Simulation summary

Task: estimate the HSE06 result for a random alloy of LaSc0.5Rh0.5O3 in Pnma.
Answer: calculated E$_{gap}$ with SO coupling 2.88 eV

Task: estimate the PET-MAD-S 1.6 (machine-learned potential) result for Ta substituting for Nb in ZrNbAlC in P63mc (1 in 8).
Answer: substitution energy E$_{sub}$ -0.05 eV

Task: estimate the HSE06 result for cubic Ba$_{4}$PoTe$_{3}$ in Pm$\bar{3}$m.
Answer: electron effective mass 0.36 m0

Q: What does r2SCAN give for tetragonal Pt$_{4}$Ca$_{2}$P$_{3}$ in I$\bar{4}$m2?
A: The N(E$_{F}$) including spin-orbit coupling is 0.55 per eV per atom and the atomisation energy per atom including spin-orbit effects is 4.92 eV/atom.

Task: estimate the PET-OMat-S (machine-learned potential) result for Sr2ZnAl in R3m.
Answer: average volume per atom 35.9 Å3/atom

Q: What does r2SCAN+U+rVV10 and HSE06 give for orthorhombic Fe$_{3}$Sb$_{2}$O$_{4}$Br$_{4}$ in Cmce?
A: The vibrational frequency with the highest IR intensity is 531 1/cm, the intensity of the strongest IR band is 1474 km/mol, the IR intensity summed over all modes is 6212 km/mol and the largest ω$_{LO}$ among the polar modes is 709 1/cm.

Q: What does PBEsol on HSE06 bands give for mobile electrons in monoclinic Al$_{3}$InN$_{4}$ in Cm?
A: The high-energy cut-off of the phonon spectrum is 106 meV.

Task: estimate the r2SCAN result for MgZr5In3 in P63/mcm.
Answer: average volume per atom 22.2 Å3/atom

Task: estimate the r2SCAN result for Zn5Ga2Al4 in C2/m.
Answer: DOS at the Fermi level 0.31 per eV per atom

Q: What does r2SCAN with HSE06 band edges give for the point defect $\mathrm{O_{S}}$ in monoclinic Ag$_{4}$P$_{2}$S$_{7}$ in C2/c (4e (0, -0.0, 0.25), under optimal growth conditions for forming this defect) (remark: further charges may be stable)?
A: The defect formation energy at the valence band maximum (q = 0) is 0.07 eV.

Q: What does r2SCAN+rVV10 give for NaTl2IrCl6 in Fm-3m?
A: The Ir–Cl nearest-neighbor distance is 2.34 Å, the Na–Cl nearest-neighbor distance is 2.64 Å and the Tl–Cl nearest-neighbor distance is 3.53 Å.

Task: estimate the r2SCAN+rVV10 result for monoclinic Bi$_{6}$YLa$_{5}$ in C2/m.
Answer: Y–Bi nearest-neighbor distance 3.22 Å and La–Bi nearest-neighbor distance 3.29 Å

Q: What does r2SCAN give for hexagonal Fe$_{3}$Ir$_{3}$CrV in P$\bar{6}$m2 (remark: doubtful)?
A: The density ρ is 13.28 g/cm3, the avg. NN distance r$_{NN}$ is 2.630 Å, the cell parameter a is 5.359 Å, the unit-cell parameter c is 4.260 Å and the mean Fe-site bond distance (CN = 12) is 2.654 Å.

Q: What does HSE12s+SOC give for orthorhombic Ag$_{2}$MoWTa$_{4}$ in Amm2?
A: The calculated bandgap is 0.00 eV.

Q: What does r2SCAN+SOC give for NbAs2 in C2/m (remark: The undoped crystal's own electrons and holes change the coefficient by 10 μV/K or more up to 10²⁰ per cm³ at 300 K, up to 10²¹ at 600 K and up to 10²¹ at 900 K, and the second set's often at heavier doping and lower temperature too. Those values, of which some even have their sign reversed, hang on the overlap, and on giving electrons and holes the same relaxation time. r2SCAN can close a real gap. HSE06 gives these bands no gap)?
A: The Seebeck coefficient at zero doping and 300 K with 1/τ(E) ∝ DOS(E) is -46 μV K⁻¹, the Seebeck coefficient at zero doping and 600 K with 1/τ(E) ∝ DOS(E) is -47 μV K⁻¹ and the Seebeck coefficient at zero doping and 900 K with 1/τ(E) ∝ DOS(E) is -43 μV K⁻¹.

Q: What does r2SCAN give for trigonal RhMnSrO$_{6}$ in P312 (at T = 300 K)?
A: The phonon thermal conductivity along the a axis is 7.7 W/(m·K), the lattice thermal conductivity along the b axis is 7.7 W/(m·K) and the κ$_{ph}$ ∥ c is 3.8 W/(m·K).

Task: estimate the HSE06 result for $\mathrm{N_{O}}$–$\mathrm{Cu_{i}}$ in monoclinic HfO$_{2}$ (remark: the host may rearrange around N_O–Cu_i(-2)).
Answer: (0/2−) transition level above the valence band 5.21 eV and (0/2−) transition level below the conduction band 0.47 eV

Q: What does r2SCAN+rVV10 shifted to the HSE06 gap give for triclinic C$_{18}$H$_{13}$N$_{3}$ in P$\bar{1}$?
A: The direct absorption edge (α = 1 μm⁻¹) is 2.82 eV, the calculated absorption onset relative to the band gap is 0.02 eV, the direct absorption edge (α = 10 μm⁻¹) is 2.87 eV, the absorption coefficient at 589 nm from direct transitions is 0.00 per μm and the theoretical maximum power conversion efficiency of a 0.5 μm thick solar cell from direct absorption is 5.7 %.

Task: estimate the r2SCAN result for triclinic Pt$_{4}$YLa$_{3}$ in P$\bar{1}$.
Answer: worst-axis resistivity scaling figure of merit ρ$_{0}$ × λ 20.7 ×10⁻¹⁶ Ω m²

Task: estimate the r2SCAN result for orthorhombic PtPdSrP in Imm2.
Answer: Sr 4d projected DOS at the Fermi level (states/eV per Sr atom) 0.21, Pd 4d projected DOS at the Fermi level (states/eV per Pd atom) 0.25, Pt 5d projected DOS at the Fermi level (states/eV per Pt atom) 0.26 and P 3p projected DOS at the Fermi level (states/eV per P atom) 0.45

Task: estimate the r2SCAN result for triclinic Ti$_{8}$GeSi$_{7}$ in P$\bar{1}$ (at T = 300 K).
Answer: frequency below which phonons contribute 50% of κ$_{L}$ 84 1/cm and frequency below which phonons contribute 90% of κ$_{L}$ 187 1/cm

Task: estimate the r2SCAN result for orthorhombic NpRb$_{2}$F$_{6}$ in Cmcm.
Answer: electron effective mass m$_{n}$* (density of states) 30 m0, N$_{c}$ at 300 K 4.1e+21 cm^-3, ΔE to next CB (same spin) 0.07 eV, valence band DOS mass 25 m0, N$_{v}$ at 300 K 3.2e+21 cm^-3 and E(VB) − E(VB−1) in the spin channel of the valence-band maximum 0.19 eV

Task: estimate the r2SCAN result for KLuO2 in R-3m (at 600 K).
Answer: frequency below which phonons contribute 50% of κ$_{L}$ 88 1/cm and frequency below which phonons contribute 90% of κ$_{L}$ 162 1/cm

Task: estimate the r2SCAN result for orthorhombic IrTi$_{5}$ in Cmmm.
Answer: modulus of elasticity in shear 51.9 GPa, Young's modulus of elasticity 138 GPa, transverse contraction ratio 0.33, density ρ 7.36 g/cm3, hydrostatic bulk modulus 137 GPa and A^U 0.31

Task: estimate the PBEsol result for tetragonal Al$_{2}$Co$_{5}$Ti$_{3}$ in P4/mmm ((001)-plane biaxial strain: +1.2%).
Answer: density of states within about 0.2 eV of the Fermi energy 0.785 states/eV per atom, spin polarisation in the vicinity of the Fermi level 19.14 %, largest local magnetic moment (spin contribution) 0.863 μ_B, magnetocrystalline anisotropy per atom (positive favours an easy axis over an easy plane) -0.001 meV/atom, volumetric magnetocrystalline anisotropy K$_{mc}$ (positive for easy axis, negative for easy plane) -0.018 MJ/m³ and orbital magnetic moment of the most magnetic element 0.016 μ_B

Task: estimate the r2SCAN result for monoclinic ZrHfCa$_{2}$P$_{4}$ in P2/m.
Answer: Ca 3d projected DOS at the Fermi level (states/eV per Ca atom) 0.071, Hf 5d projected DOS at the Fermi level (states/eV per Hf atom) 0.13, Zr 4d projected DOS at the Fermi level (states/eV per Zr atom) 0.17 and P 3p projected DOS at the Fermi level (states/eV per P atom) 0.096

Q: What does r2SCAN give for monoclinic Ga$_{2}$B in C2/c?
A: The E$_{form}$ is 0.11 eV/atom.

In the lab, S (Fddd) shows a volume of 25.52 Å³/atom (diffraction).
Task: estimate the HSE06+D3(BJ) result for orthorhombic S in C222$_{1}$.
Answer: average volume per atom 24.2 Å3/atom

Q: What does r2SCAN+U give for Na4GaCr3O8 in R-3m?
A: The mean Na Bader volume is 7.5 Å^3, the mean Ga Bader volume is 7.2 Å^3, the mean Cr Bader volume is 7.8 Å^3 and the mean O Bader volume is 12.8 Å^3.

Task: estimate the r2SCAN result for rhombohedral ULi$_{6}$O$_{6}$ in R$\bar{3}$m.
Answer: optical permittivity ε$_{opt}$ 3.04, phonon contribution to the static permittivity 3.59, RI 1.74, birefringence δ 0.065, normal-incidence reflectivity from ε$_{∞}$ 0.073 and electronic polarizability α$_{e}$ 14.4 Å³ per formula unit

Task: estimate the r2SCAN+rVV10 result for monoclinic BiSb$_{3}$S$_{6}$ in P2$_{1}$/m.
Answer: average net Bader charge per Bi atom 1.42 e, average net Bader charge per Sb atom 1.26 e and average net Bader charge per S atom -0.87 e

Q: What does r2SCAN+SOC give for the (001) orthorhombic PdZrSb surface in Pnma (15.8 Å thick) (remark: doubtful: it includes the strain energy of another functional's geometry)?
A: The surface energy γ is 1.49 J/m2.